Calculated properties

Formula, Space group, System, Functional, Remark, Result, measured
InTiSc2C, "P4/mmm, no. 123", -, r2SCAN meta-GGA, -, mean Bader charge (Sc) 1.53 e; mean Bader charge (Ti) 1.26 e; mean Bader charge (In) -1.98 e; mean Bader charge (C) -2.35 e, -
MoZrS4, "Pmmn, no. 59", -, GFN1-xTB (tight binding), doubtful: it relaxed to a cell whose proportions differ from the given one's by over 8%, lowest optical phonon at the zone centre (negative if imaginary) 24.94 cm⁻¹, -
h-boron nitride, "P63/mmc, no. 194", +1.5% [1-100] uniaxial strain, DFT-LDA, -, "energy relative to the unstrained cell 5.180 meV/atom; uniaxial stress, positive in tension 12.57 GPa", -
rhombohedral Ba3As2O8(0001)/tetragonal Ba2ZrO4(001) junction, -, -, r2SCAN+rVV10, -, work of separation 0.587 J/m²; shortest distance across 2.59 Å; interface dipole -0.315 eV, -
ordered Sr0.75Ca0.25S, "Pm-3m, no. 221", -, r2SCAN meta-GGA, -, mean electron mass 0.42 m_e, -
D022-ordered Ni3Cr, -, -, r2SCAN meta-GGA, -, permittivity at 633 nm (ε1) -5.0; permittivity at 633 nm (ε2) 36, -
YSc5Zn6, Immm, -, r2SCAN meta-GGA, -, "electrons per atom (filled shells, Y 4d) 2.8; band centre from the Fermi level (filled shells, Y 4d) -1.85 eV; electrons per atom (filled shells, Sc 3d) 2.1; band centre from the Fermi level (filled shells, Sc 3d) -1.55 eV; electrons per atom (filled shells, Zn 3d) 9.9; band centre from the Fermi level (filled shells, Zn 3d) -7.23 eV", -
cubic Cu3NbSe4(100) covered by cubic CaO(100), -, -, r2SCAN+rVV10 with HSE06 band edges, -, valence offset (film less substrate) -0.994 eV; conduction offset (film less substrate) 2.17 eV, -
Np2ONS, "P3m1, no. 156", -, r2SCAN meta-GGA, -, field gradient Vzz (O) 0.21 ×10²¹ V/m²; field gradient's asymmetry (O) 0.00; quadrupole coupling size (O) 0.132 MHz; highest NQR line (O) 0.039 MHz; field gradient Vzz (N) -0.51 ×10²¹ V/m²; field gradient's asymmetry (N) 0.00, -
PbSnSSe, R3m, -, DFT-LDA, without LO-TO splitting, top optical phonon 229 cm-1, -
C13H19NO, "Cc, no. 9", -, r2SCAN+rVV10, -, theoretical band gap 4.75 eV, -
ZrBaTe3, "Pnma, no. 62", -, r2SCAN+rVV10, -, elastic constant (C11) 45.8 GPa; elastic constant (C12) 26.9 GPa; elastic constant (C13) 32.1 GPa; elastic constant (C22) 73.0 GPa; elastic constant (C23) 23.3 GPa; elastic constant (C33) 67.6 GPa, -
AsSeF, Pmn21, -, r2SCAN+rVV10, -, energy of formation -1.06 eV/atom, -
chalcopyrite copper aluminum selenide, -, -, r2SCAN+rVV10, -, shear modulus 31 GPa; Young's modulus 82 GPa, -
AlCu2Ag, "Pmmn, no. 59", -, HISS, -, density of states within about 0.2 eV of the Fermi level 0.262 states/eV per atom, -
Ba2LuNpO6, Fm-3m, -, r2SCAN+U, -, net moment 0.00 μB/atom, -
Pb3O4, P42/mbc, -, HSE06+D3, -, volume 17.9 Å³/atom, "volume = 18.20 Å³/atom (293 K, diffraction)"
CaAu2Ga2, I4/mmm, -, r2SCAN meta-GGA, -, mean Bader basin volume (Ca) 14.5 Å³; mean Bader basin volume (Au) 27.7 Å³; mean Bader basin volume (Ga) 16.2 Å³, -
C16H11ClN2OS2, "P-1, no. 2", -, r2SCAN+rVV10 shifted to the HSE06 gap, -, refractive index at 589 nm (at 38° from a) 1.70; refractive index at 589 nm (at 29° from c) 1.92; refractive index at 589 nm (at 41° from b) 2.25, -
Cu2Yb3O4Br2, "I4/mmm, no. 139", -, r2SCAN+rVV10, -, net spin moment (with spin-orbit coupling) 0.75 μB per formula unit, -
Ba3La2C5O15F2, "C2/m, no. 12", -, r2SCAN meta-GGA, -, bulk modulus 73 GPa, -
CsAcS2, R3m, "neutral Ac-on-Cs antisite, 28-atom cell, from the pure elements", DFT (PBEsol), -, defect formation energy 1.33 eV, -
Al3YCaO7, "P21, no. 4", -, r2SCAN meta-GGA, -, electron Frohlich coupling 2.80; electron polaron binding 166 meV; electron polaron mass 0.89 m_e; mean longitudinal polar phonon 57 meV, -
FeMn(001) slab, "P4/nmm, no. 129", -, r2SCAN meta-GGA, -, surface energy 1.71 J/m2, -
Ir3Mn4Ge(001) slab, "Pmmm, no. 47", -, r2SCAN meta-GGA, -, surface energy 1.88 J/m2, -
Al2Au2Sr(001) slab, "P4/nmm, no. 129", Al termination above 2 Au, r2SCAN meta-GGA, -, work function 4.25 eV, -
GaVTi2C, "P4/mmm, no. 123", -, r2SCAN meta-GGA, -, states at the Fermi level per eV per atom of its element (Ti 3d) 0.47; states at the Fermi level per eV per atom of its element (V 3d) 0.26; states at the Fermi level per eV per atom of its element (Ga 4s) 0.002; states at the Fermi level per eV per atom of its element (Ga 4p) 0.037; states at the Fermi level per eV per atom of its element (C 2p) 0.015, -
AgCa2LiBr6, "R3, no. 146", -, DFT (PBEsol), -, lowest optical phonon at the zone centre (negative if imaginary) 44.68 cm⁻¹, -
RaMn2Cm2O7, I4/mmm, -, r2SCAN+U, -, states at Fermi level with spin-orbit coupling 0.08 per eV per atom, -
Sn2AuPdLa, "I-4m2, no. 119", -, r2SCAN meta-GGA, -, states at Fermi level with spin-orbit coupling 0.38 per eV per atom, -
HgPt4Yb, "F-43m, no. 216", -, r2SCAN meta-GGA, -, energy of formation -0.71 eV/atom, -
Sn2Pt2La, "P21/m, no. 11", -, r2SCAN meta-GGA, -, field gradient Vzz (La) 4.55 ×10²¹ V/m²; field gradient's asymmetry (La) 0.59; quadrupole coupling size (La) 22.7 MHz; highest NQR line (La) 4.68 MHz, -